Electron affinity
- gold: 223 kJ/mol
- mercury: no stable anion
- thallium: 31 kJ/mol
- lead: 34 kJ/mol